{"compound": "VFeSb", "space_group": "F-43m", "system": "on the lattice of NbFeSb", "method": "SevenNet-l3i5 (machine-learned potential)", "remark": "without LO-TO splitting", "top optical phonon [cm-1]": 208}
{"compound": "delta-HfN", "system": "pressure: 3 GPa", "method": "PET-OMAD-S (machine-learned potential)", "remark": "without LO-TO splitting", "top optical phonon [cm-1]": 523}
{"compound": "Hg2S", "space_group": "Pn-3m, #224", "method": "DFT (PBEsol)", "remark": "without LO-TO splitting", "top optical phonon [cm-1]": 174}
{"compound": "HfTi2N3", "space_group": "I4/mmm, #139", "method": "DFT (PBEsol)", "remark": "without LO-TO splitting", "top optical phonon [cm-1]": 619}
{"compound": "IrCu2", "space_group": "I4/mmm, #139", "method": "DFT (PBEsol)", "remark": "without LO-TO splitting", "top optical phonon [cm-1]": 244}
{"compound": "TiMo2", "space_group": "P-3m1, #164", "method": "EAM (force field)", "remark": "without LO-TO splitting", "top optical phonon [cm-1]": 279}
{"compound": "tetragonal PbTiO3", "space_group": "P4mm, #99", "method": "DFT (PBEsol)", "remark": "without LO-TO splitting", "top optical phonon [cm-1]": 653, "experimental value": "highest zone-centre phonon 626.8 cm⁻¹ (tetragonal perovskite, ceramic, 300 K, unpolarised Raman)"}
{"compound": "Ti2NbCN2", "space_group": "I4/mmm, #139", "method": "PET-MAD-S 1.6 (machine-learned potential)", "remark": "without LO-TO splitting", "top optical phonon [cm-1]": 589}